DFT results

trigonal ordered Ga$_{0.5}$Al$_{0.5}$P$_{0.5}$Sb$_{0.5}$ in P3m1, (11$\bar{2}$0) facet, film thickness 6.1 Å by HSE06+D3(BJ) -> calculated E$_{g}$ (direct) 1.427 eV
3C-GaP by r2SCAN -> calculated E$_{g}$ (direct) 2.354 eV; vs experimental value: smallest direct gap 2.89 eV
orthorhombic ordered Sn$_{0.5}$Si$_{0.5}$O$_{2}$ in Cmmm, +4.5% shear, axes [010] and [100] by GW (G0W0@PBE) -> calculated E$_{g}$ (direct) 4.163 eV
cubic BAs in F-43m, +0.75% biaxial strain in the (001) plane by GFN1-xTB (tight binding) -> calculated E$_{g}$ (direct) 3.336 eV; vs experimental value: unstrained BAs (F-43m): smallest direct gap 4.12 eV (298 K, ellipsometry)
trigonal CaBe$_{2}$As$_{2}$ in P$\bar{3}$m1 by HSE06@PBE -> calculated E$_{g}$ (direct) 2.283 eV
hexagonal BN in P$\bar{6}$m2, pressurized to 1.5 GPa by GFN1-xTB (tight binding) -> calculated E$_{g}$ (direct) 3.885 eV; vs experimental value: BN (hexagonal (h-BN), P63/mmc): smallest direct gap 6.4 eV (film, 300 K, photocurrent spectroscopy)
cubic CdSe in F$\bar{4}$3m, +2.4% equibiaxial strain in (111) by GW (G0W0@PBE) -> calculated E$_{g}$ (direct) 1.044 eV; vs experimental value: unstrained CdSe (zincblende, F-43m): band gap 1.7 eV (300 K)
rhombohedral LuOF in R$\bar{3}$m by MS2 -> calculated E$_{g}$ (direct) 5.268 eV
InAlP2 in P3m1, -1.6% biaxial strain in the (0001) plane by GW (G0W0@PBE) -> calculated E$_{g}$ (direct) 2.333 eV; vs experimental value: Al0.5In0.5P (alloy, F-43m): smallest direct gap 2.69 eV (film, 5 K)
alpha-cristobalite-like CO$_{2}$, (001) facet, film thickness 8.5 Å by B3LYP -> calculated E$_{g}$ (direct) 8.066 eV
cubic SrZrO$_{3}$ in Pm$\bar{3}$m, constrained to the SrTiO$_{3}$ lattice by AM05 -> calculated E$_{g}$ (direct) 3.438 eV
rhombohedral Al$_{4}$C$_{3}$, -0.8% equibiaxial strain in (0001) by PBE+D3 -> calculated E$_{g}$ (direct) 2.029 eV
rhombohedral LiRhO$_{2}$ in R$\bar{3}$m by PBE -> calculated E$_{g}$ (direct) 1.084 eV
tetragonal TlInSe$_{2}$ in I4/mcm by GW (G0W0@PBE) -> calculated E$_{g}$ (direct) 1.354 eV; vs experimental value: smallest direct gap 1.36 eV (TlSe type, single crystal, forbidden direct transition, extrapolated to zero pressure, optical absorption)
trigonal ordered In$_{0.5}$Ga$_{0.5}$P in P3m1, uniaxial strain ∥ [0001]: +3.6% by LAK -> calculated E$_{g}$ (direct) 1.111 eV; vs experimental value: unstrained In0.5Ga0.5P (alloy, F-43m): band gap 1.9 eV (295 K)
tetragonal In$_{2}$AlP$_{3}$ in I$\bar{4}$m2 by GW (G0W0@PBEsol) -> calculated E$_{g}$ (direct) 1.989 eV
ordered PbS$_{0.5}$Se$_{0.5}$, nanosheet, uniaxial ε = +4% along the shortest lattice translation by HSEsol -> calculated E$_{g}$ (direct) 1.703 eV
BaSrZr2O6 in P4/mmm, -0.75% biaxial strain in the (001) plane by PBE0@PBE -> calculated E$_{g}$ (direct) 6.094 eV
O3-LiCoO2, -1.5% biaxial strain parallel to (0001) by PBE -> calculated E$_{g}$ (direct) 1.197 eV
rhombohedral LiInTe$_{2}$ in R3m by HSE06 -> calculated E$_{g}$ (direct) 0.649 eV; vs experimental value: LiInTe2 (tetragonal, I-42d): band gap 1.5 eV (direct)
rock-salt LiCl in Fm-3m, +3.6% biaxial strain in the (001) plane, other dimensions held by GW (G0W0@LDA) -> calculated E$_{g}$ (direct) 8.769 eV; vs experimental value: unstrained LiCl (rock salt, Fm-3m): band gap 9.4 eV (mostly low-temperature values)
monoclinic NaN$_{3}$ by GW (G0W0@LDA) -> calculated E$_{g}$ (direct) 7.748 eV
cubic CdS in F$\bar{4}$3m, pressurized to 6 GPa by PBEsol -> calculated E$_{g}$ (direct) 1.171 eV; vs experimental value: CdS (sphalerite, F-43m) at ambient pressure: band gap 2.42 eV (298 K)
lithium nitrate in R-3c, #167, +0.8% biaxial strain parallel to (0001) by LDA -> calculated E$_{g}$ (direct) 3.341 eV
monoclinic GaAl$_{2}$PAs$_{2}$ in Cm by HSE06@PBE -> calculated E$_{g}$ (direct) 2.266 eV
rock-salt SrTe by HSE06@PBE -> calculated E$_{g}$ (direct) 3.236 eV; vs experimental value: smallest direct gap 3.6 eV (optical spectroscopy)
tetragonal YSc$_{2}$GaN$_{4}$ in I$\bar{4}$m2 by PBE -> calculated E$_{g}$ (direct) 0.590 eV
trigonal ordered In$_{0.25}$Al$_{0.75}$N in P3m1 by PBE0 -> calculated E$_{g}$ (direct) 3.305 eV
monoclinic Bi$_{3}$V$_{3}$N$_{8}$ in Pm by HSE06 -> calculated E$_{g}$ (direct) 1.454 eV
monoclinic Hg$_{2}$SO$_{4}$ in P2/c, -3% equibiaxial strain in (001) by r2SCAN+rVV10 -> calculated E$_{g}$ (direct) 3.120 eV
tetragonal ordered Sc$_{0.5}$In$_{0.5}$N in P4/mmm, +1.8% shear, axes [001] and [110] by PBE -> calculated E$_{g}$ (direct) 0.712 eV
Cd4HgTe5 in I-4 by PBEsol -> calculated E$_{g}$ (direct) 0.347 eV; vs experimental value: Cd4HgTe5 (alloy, F-43m): band gap 1.05 eV (300 K, optical transmission)